Computed values

Compound  Symmetry  Theory  Remark  Result  experiment
HfGeS  P4/nmm  r2SCAN  may be too low, without LO-TO splitting  maximum phonon wavenumber 321 cm^-1  -
Cs₂CdBr₄ (cesium tetrabromocadmate)  Pnma  r²SCAN+rVV10  -  maximum phonon wavenumber 210 cm^-1; highest long-wavelength LO phonon frequency ω_LO 210 cm^-1; average phonon wavenumber 76 cm^-1; Debye temperature from the mean phonon frequency 146 K; width of the largest phonon bandgap 68 cm^-1; vibrational energy at 0 K 14.2 meV atom⁻¹  -
La₃CuSnSe₇  P6₃  r²SCAN+rVV10  -  maximum phonon wavenumber 269 cm^-1; highest long-wavelength LO phonon frequency ω_LO 269 cm^-1; average phonon wavenumber 130 cm^-1; Debye temperature from the mean phonon frequency 250 K; width of the largest phonon bandgap 21 cm^-1; vibrational energy at 0 K 24.2 meV atom⁻¹  -
LaPdTl  P-62m  r2SCAN  -  maximum phonon wavenumber 142 cm^-1; average phonon wavenumber 85 cm^-1; Debye temperature from the mean phonon frequency 163 K; width of the largest phonon bandgap 0 cm^-1; vibrational energy at 0 K 15.8 meV atom⁻¹; constant-volume specific heat capacity at 298 K 0.164 J/g·K  -
CaCuAs  P6₃/mmc  r2SCAN  may be too low, without LO-TO splitting  maximum phonon wavenumber 251 cm^-1  -
Rb₂S₂ (rubidium disulfide)  P-62m  r²SCAN+rVV10  -  maximum phonon wavenumber 486 cm^-1; average phonon wavenumber 131 cm^-1; Debye temperature from the mean phonon frequency 252 K; width of the largest phonon bandgap 268 cm^-1; vibrational energy at 0 K 24.4 meV atom⁻¹; constant-volume specific heat capacity at 298 K 0.404 J/g·K  -
Li₂CrF₆  P2₁/c  r²SCAN+U  -  maximum phonon wavenumber 717 cm^-1; highest long-wavelength LO phonon frequency ω_LO 717 cm^-1; average phonon wavenumber 328 cm^-1; Debye temperature from the mean phonon frequency 628 K; width of the largest phonon bandgap 15 cm^-1; vibrational energy at 0 K 60.9 meV atom⁻¹  -
NiSO₄·H₂O  C2/c  r²SCAN+U  -  maximum phonon wavenumber 3347 cm^-1; highest long-wavelength LO phonon frequency ω_LO 3345 cm^-1; average phonon wavenumber 765 cm^-1; Debye temperature from the mean phonon frequency 1467 K; width of the largest phonon bandgap 1626 cm^-1; vibrational energy at 0 K 142.3 meV atom⁻¹  -
W7Mo  Im-3m  r2SCAN  -  maximum phonon wavenumber 249 cm^-1; average phonon wavenumber 168 cm^-1; Debye temperature from the mean phonon frequency 322 K; width of the largest phonon bandgap 9 cm^-1; vibrational energy at 0 K 31.2 meV atom⁻¹; constant-volume specific heat capacity at 298 K 0.136 J/g·K  -
A-type lutetium oxide  P-3m1  r2SCAN  -  maximum phonon wavenumber 638 cm^-1; highest long-wavelength LO phonon frequency ω_LO 638 cm^-1; average phonon wavenumber 306 cm^-1; Debye temperature from the mean phonon frequency 588 K; width of the largest phonon bandgap 0 cm^-1; vibrational energy at 0 K 57.0 meV atom⁻¹  Lu2O3 (Mn2O3 type, Ia-3): Debye temperature 376.1 K (polycrystal, 293 K, from elastic constants, 96% dense)
CuUO4  P21/c  r2SCAN  -  maximum phonon wavenumber 818 cm^-1; highest long-wavelength LO phonon frequency ω_LO 818 cm^-1; average phonon wavenumber 317 cm^-1; Debye temperature from the mean phonon frequency 607 K; width of the largest phonon bandgap 116 cm^-1; vibrational energy at 0 K 58.9 meV atom⁻¹  -
La3PtO7  Cmcm  r2SCAN  may be too low, without LO-TO splitting  maximum phonon wavenumber 608 cm^-1  -
gadolinium titanate pyrochlore  -  r2SCAN  -  maximum phonon wavenumber 794 cm^-1; average phonon wavenumber 332 cm^-1; Debye temperature from the mean phonon frequency 637 K; width of the largest phonon bandgap 85 cm^-1; vibrational energy at 0 K 61.8 meV atom⁻¹; constant-volume specific heat capacity at 298 K 0.413 J/g·K  -
La2OS2  P21/c  r2SCAN  -  maximum phonon wavenumber 446 cm^-1; average phonon wavenumber 199 cm^-1; Debye temperature from the mean phonon frequency 383 K; width of the largest phonon bandgap 18 cm^-1; vibrational energy at 0 K 37.1 meV atom⁻¹; constant-volume specific heat capacity at 298 K 0.318 J/g·K  -
BaSrMgAs₂  Cmc2₁  r²SCAN+rVV10  -  maximum phonon wavenumber 294 cm^-1; highest long-wavelength LO phonon frequency ω_LO 294 cm^-1; average phonon wavenumber 139 cm^-1; Debye temperature from the mean phonon frequency 267 K; width of the largest phonon bandgap 19 cm^-1; vibrational energy at 0 K 25.9 meV atom⁻¹  -
Ag6SiO4(SeO4)  I41/amd  r2SCAN  may be too low, without LO-TO splitting  maximum phonon wavenumber 893 cm^-1  -
Ca₂Nb₂O₇ (calcium pyroniobate)  P-1  r2SCAN  -  maximum phonon wavenumber 891 cm^-1; highest long-wavelength LO phonon frequency ω_LO 891 cm^-1; average phonon wavenumber 354 cm^-1; Debye temperature from the mean phonon frequency 680 K; width of the largest phonon bandgap 67 cm^-1; vibrational energy at 0 K 65.9 meV atom⁻¹  -
Li₅Pt₂H₉  I4/mcm  r2SCAN  may be too low, without LO-TO splitting  maximum phonon wavenumber 2125 cm^-1  -
HoCo₃B₂  P6/mmm  r2SCAN  -  maximum phonon wavenumber 654 cm^-1; average phonon wavenumber 310 cm^-1; Debye temperature from the mean phonon frequency 594 K; width of the largest phonon bandgap 40 cm^-1; vibrational energy at 0 K 57.6 meV atom⁻¹; constant-volume specific heat capacity at 298 K 0.334 J/g·K  -
TmCoIn₅  P4/mmm  r2SCAN  -  maximum phonon wavenumber 206 cm^-1; average phonon wavenumber 117 cm^-1; Debye temperature from the mean phonon frequency 224 K; width of the largest phonon bandgap 0 cm^-1; vibrational energy at 0 K 21.7 meV atom⁻¹; constant-volume specific heat capacity at 298 K 0.211 J/g·K  -
MnC₁₂N₄H₈Se₂Cl₂  P-1  r²SCAN+rVV10  -  maximum phonon wavenumber 3212 cm^-1; average phonon wavenumber 928 cm^-1; Debye temperature from the mean phonon frequency 1781 K; width of the largest phonon bandgap 1524 cm^-1; vibrational energy at 0 K 172.7 meV atom⁻¹; constant-volume specific heat capacity at 298 K 0.673 J/g·K  -
LuWO4Cl  P-1  r2SCAN  -  maximum phonon wavenumber 1016 cm^-1; highest long-wavelength LO phonon frequency ω_LO 1008 cm^-1; average phonon wavenumber 334 cm^-1; Debye temperature from the mean phonon frequency 640 K; width of the largest phonon bandgap 300 cm^-1; vibrational energy at 0 K 62.1 meV atom⁻¹  -
Li₃Zn₂SbO₆  C2/m  r2SCAN  -  maximum phonon wavenumber 682 cm^-1; highest long-wavelength LO phonon frequency ω_LO 682 cm^-1; average phonon wavenumber 337 cm^-1; Debye temperature from the mean phonon frequency 647 K; width of the largest phonon bandgap 0 cm^-1; vibrational energy at 0 K 62.7 meV atom⁻¹  Debye temperature 515 K (polycrystal, calorimetric, relaxation calorimetry)
GdScO₃ (gadolinium scandate)  R-3  r2SCAN  -  maximum phonon wavenumber 636 cm^-1; highest long-wavelength LO phonon frequency ω_LO 634 cm^-1; average phonon wavenumber 321 cm^-1; Debye temperature from the mean phonon frequency 615 K; width of the largest phonon bandgap 0 cm^-1; vibrational energy at 0 K 59.6 meV atom⁻¹  -
SrPdWO6  P312  r2SCAN  -  maximum phonon wavenumber 777 cm^-1; average phonon wavenumber 362 cm^-1; Debye temperature from the mean phonon frequency 695 K; width of the largest phonon bandgap 136 cm^-1; vibrational energy at 0 K 67.3 meV atom⁻¹; constant-volume specific heat capacity at 298 K 0.357 J/g·K  -
SrMnPF  P4/nmm  r2SCAN  -  maximum phonon wavenumber 383 cm^-1; highest long-wavelength LO phonon frequency ω_LO 378 cm^-1; average phonon wavenumber 206 cm^-1; Debye temperature from the mean phonon frequency 395 K; width of the largest phonon bandgap 11 cm^-1; vibrational energy at 0 K 38.3 meV atom⁻¹  -
BiZn2SbO6  R3  r2SCAN  -  maximum phonon wavenumber 683 cm^-1; highest long-wavelength LO phonon frequency ω_LO 683 cm^-1; average phonon wavenumber 318 cm^-1; Debye temperature from the mean phonon frequency 609 K; width of the largest phonon bandgap 26 cm^-1; vibrational energy at 0 K 59.0 meV atom⁻¹  -
Sr3BiP  Pnma  r²SCAN+rVV10  -  maximum phonon wavenumber 281 cm^-1; highest long-wavelength LO phonon frequency ω_LO 281 cm^-1; average phonon wavenumber 118 cm^-1; Debye temperature from the mean phonon frequency 226 K; width of the largest phonon bandgap 50 cm^-1; vibrational energy at 0 K 21.9 meV atom⁻¹  -
CoMoTeO6  P21212  r²SCAN+U+rVV10  -  maximum phonon wavenumber 980 cm^-1; highest long-wavelength LO phonon frequency ω_LO 978 cm^-1; average phonon wavenumber 362 cm^-1; Debye temperature from the mean phonon frequency 694 K; width of the largest phonon bandgap 103 cm^-1; vibrational energy at 0 K 67.3 meV atom⁻¹  -
BaMg₂Sb₂  P-3m1  r²SCAN+rVV10  -  maximum phonon wavenumber 269 cm^-1; highest long-wavelength LO phonon frequency ω_LO 265 cm^-1; average phonon wavenumber 141 cm^-1; Debye temperature from the mean phonon frequency 271 K; width of the largest phonon bandgap 52 cm^-1; vibrational energy at 0 K 26.3 meV atom⁻¹  -
AgBiOF₂  Cmcm  r2SCAN  -  maximum phonon wavenumber 511 cm^-1; highest long-wavelength LO phonon frequency ω_LO 511 cm^-1; average phonon wavenumber 203 cm^-1; Debye temperature from the mean phonon frequency 389 K; width of the largest phonon bandgap 0 cm^-1; vibrational energy at 0 K 37.7 meV atom⁻¹  -
SnV2O6  P-31m  r2SCAN  has imaginary modes; may be too low, without LO-TO splitting  maximum phonon wavenumber 770 cm^-1  -